When FeLa₂MnSi₄ (space group Amm2) is calculated with r2SCAN meta-GGA (remark: metallic, and in good metals electrons carry most of the heat), the B/G is 1.41, the v_l is 5.64 km s⁻¹, the v_t is 3.41 km s⁻¹, the average sound velocity is 3.76 km s⁻¹, the Debye temperature T_D is 420 K and the minimal lattice thermal conductivity (k_min) is 0.97 W/m-K.

When Sb₃SnTe₆ (space group Cm) is calculated with r²SCAN+rVV10 (remark: metallic, and in good metals electrons carry most of the heat), the B/G is 2.13, the v_l is 2.86 km s⁻¹, the v_t is 1.54 km s⁻¹, the average sound velocity is 1.71 km s⁻¹, the Debye temperature T_D is 160 K and the minimal lattice thermal conductivity (k_min) is 0.32 W/m-K.

We ran r2SCAN meta-GGA on Ca3Ir(CN)3 (space group P63/m) and found that its B/G is 2.99, its v_l is 5.12 km s⁻¹, its v_t is 2.46 km s⁻¹, its average sound velocity is 2.77 km s⁻¹, its Debye temperature T_D is 326 K and its minimal lattice thermal conductivity (k_min) is 0.88 W/m-K.

When InPt₂Sc₃ (space group P4/mmm) is calculated with r2SCAN meta-GGA (remark: metallic, and in good metals electrons carry most of the heat), the B/G is 2.65, the v_l is 4.18 km s⁻¹, the v_t is 2.09 km s⁻¹, the average sound velocity is 2.35 km s⁻¹, the Debye temperature T_D is 260 K and the minimal lattice thermal conductivity (k_min) is 0.65 W/m-K.

We ran r2SCAN meta-GGA on Cu₃InSe₄ (space group I-42m) (remark: metallic, and in good metals electrons carry most of the heat) and found that its B/G is 4.16, its v_l is 3.96 km s⁻¹, its v_t is 1.69 km s⁻¹, its average sound velocity is 1.91 km s⁻¹, its Debye temperature T_D is 202 K and its minimal lattice thermal conductivity (k_min) is 0.52 W/m-K.

We ran r²SCAN+rVV10 on L10 AgSbTe₂ (remark: metallic, and in good metals electrons carry most of the heat) and found that its B/G is 2.61, its v_l is 3.54 km s⁻¹, its v_t is 1.78 km s⁻¹, its average sound velocity is 2.00 km s⁻¹, its Debye temperature T_D is 196 K and its minimal lattice thermal conductivity (k_min) is 0.43 W/m-K. Experimentally, AgSbTe2 (alloy, Fm-3m) has a longitudinal speed of sound of 2.758 km/s (97% dense, ultrasonic pulse-echo), a transverse speed of sound of 1.629 km/s (97% dense, ultrasonic pulse-echo) and a mean speed of sound of 1.804 km/s (97% dense, Debye average of ultrasonic longitudinal and transverse speeds).

When NbSb₂Si₂Ti (space group P4mm) is calculated with r2SCAN meta-GGA (remark: metallic, and in good metals electrons carry most of the heat), the B/G is 1.25, the v_l is 6.28 km s⁻¹, the v_t is 3.90 km s⁻¹, the average sound velocity is 4.30 km s⁻¹, the Debye temperature T_D is 488 K and the minimal lattice thermal conductivity (k_min) is 1.1 W/m-K.

When CoFe₂NPt (space group P4/mmm) is calculated with r2SCAN meta-GGA (remark: metallic, and in good metals electrons carry most of the heat), the B/G is 2.29, the v_l is 5.50 km s⁻¹, the v_t is 2.89 km s⁻¹, the average sound velocity is 3.23 km s⁻¹, the Debye temperature T_D is 429 K and the minimal lattice thermal conductivity (k_min) is 1.2 W/m-K.

We ran r²SCAN+rVV10 on C₉H₁₂N₂O₂S (space group P2₁) and found that its B/G is 1.88, its v_l is 3.83 km s⁻¹, its v_t is 2.14 km s⁻¹, its average sound velocity is 2.38 km s⁻¹, its Debye temperature T_D is 339 K and its minimal lattice thermal conductivity (k_min) is 1.0 W/m-K.

We ran r2SCAN meta-GGA on Ga₃MgRh₄Y₂ (space group P-4m2) (remark: metallic, and in good metals electrons carry most of the heat) and found that its B/G is 5.33, its v_l is 4.51 km s⁻¹, its v_t is 1.75 km s⁻¹, its average sound velocity is 1.98 km s⁻¹, its Debye temperature T_D is 225 K and its minimal lattice thermal conductivity (k_min) is 0.65 W/m-K.

We ran r2SCAN meta-GGA on AgSr₃Zn (space group P2₁/m) (remark: metallic, and in good metals electrons carry most of the heat) and found that its B/G is 2.46, its v_l is 2.92 km s⁻¹, its v_t is 1.50 km s⁻¹, its average sound velocity is 1.68 km s⁻¹, its Debye temperature T_D is 152 K and its minimal lattice thermal conductivity (k_min) is 0.30 W/m-K.

We ran r2SCAN meta-GGA on Zr2AlSn (space group P21/m) (remark: metallic, and in good metals electrons carry most of the heat) and found that its B/G is 1.98, its v_l is 5.36 km s⁻¹, its v_t is 2.94 km s⁻¹, its average sound velocity is 3.28 km s⁻¹, its Debye temperature T_D is 352 K and its minimal lattice thermal conductivity (k_min) is 0.81 W/m-K.